compound  space group  system  functional  remark  result  experimental value
Ga3AlN2P2  Cm  -0.75% uniaxial strain along [010]  PBEsol  -  volume per atom 15.1 Å3/atom  -
1T-VSe2  P-3m1  -  r²SCAN+D3(BJ)  -  mean density of states in a window of roughly ±0.4 eV centred on E_F 0.583 states/eV per atom; spin polarization near E_F 78.12 %; maximum zone-centre vibrational frequency of the computational cell 316.5 1/cm; maximum local spin moment 1.294 μB  -
La₂MgRh₃Sb₄ (lanthanum magnesium rhodium antimonide)  No. 115  -  r2SCAN  -  DOS(E_F) (with SOC) 0.38 per eV per atom  -
Be2La2O5  C2/c  neutral O vacancy (site 3 of 4), 36-atom cell, from the pure elements  r²SCAN+D3(BJ)-ATM  -  E_form 7.06 eV  -
interface of In₀.₅₆₂₅Al₀.₁₈₇₅Ga₀.₂₅As with In₀.₁₈₇₅Ga₀.₈₁₂₅As₀.₁₈₇₅Sb₀.₈₁₂₅, (001) orientation, at the in-plane lattice constant of InP  -  -  HSE06 + spin-orbit coupling  -  conduction band lineup (In₀.₁₈₇₅Ga₀.₈₁₂₅As₀.₁₈₇₅Sb₀.₈₁₂₅ measured from In₀.₅₆₂₅Al₀.₁₈₇₅Ga₀.₂₅As) 0.419 eV; valence band lineup (In₀.₅₆₂₅Al₀.₁₈₇₅Ga₀.₂₅As measured from In₀.₁₈₇₅Ga₀.₈₁₂₅As₀.₁₈₇₅Sb₀.₈₁₂₅) -0.863 eV; calculated band gap E_g of In₀.₅₆₂₅Al₀.₁₈₇₅Ga₀.₂₅As 0.882 eV; calculated band gap E_g of In₀.₁₈₇₅Ga₀.₈₁₂₅As₀.₁₈₇₅Sb₀.₈₁₂₅ 0.438 eV  -
Ge₄C  No. 12  (110)-oriented surface, 3.6 Å film  AM05  -  mean density of states in a window of roughly ±0.2 eV centred on E_F 0.193 states/eV per atom  -
LiP₅ (lithium phosphide)  No. 33  -  r2SCAN  -  electron effective mass along [001] 0.26 mₑ; electron effective mass along [010] 0.64 mₑ; electron m* (∥ a) 1.0 mₑ  -
HgO  P3221  +1.5% biaxial strain in the (10-10) plane, other dimensions held  HSE06+D3  doubtful  direction-averaged hole mass m_h (harmonic mean) 1.747 mₑ  -
ordered Hf₀.₅Ti₀.₅O₂  No. 18  -  HSE06  -  ΔE_f -3.37 eV atom⁻¹  HfTiO4 (orthorhombic alpha-PbO2 type, disordered, Pbcn): formation enthalpy -2034 kJ/mol (powder, 298 K, oxide-melt solution calorimetry with tabulated oxide enthalpies)
C₂₈H₂₈Br₂Cd₂N₄O₁₀  No. 2  (101)-oriented surface, terminated by a half-occupied layer of H, with H, O, H, a half-occupied layer of H and 2 H beneath  r²SCAN+rVV10  -  displacement of surface hydrogen atoms away from the middle of the slab -0.49 angstrom  -
Ca₃NiC₄ (calcium nickel carbide)  No. 12  -  r2SCAN  -  ε_2 at 0.5 eV excluding the intraband (Drude) term 14; ε_2 at 0.75 eV excluding the intraband (Drude) term 11; ε_2 at 1 eV excluding the intraband (Drude) term 10; ε_2 at 1.25 eV excluding the intraband (Drude) term 8.9; ε_2 at 1.5 eV excluding the intraband (Drude) term 6.7; ε_2 at 2 eV excluding the intraband (Drude) term 4.4  -
WTbSrKO₆  No. 216  -  r2SCAN  -  ΔE_f -2.95 eV atom⁻¹  -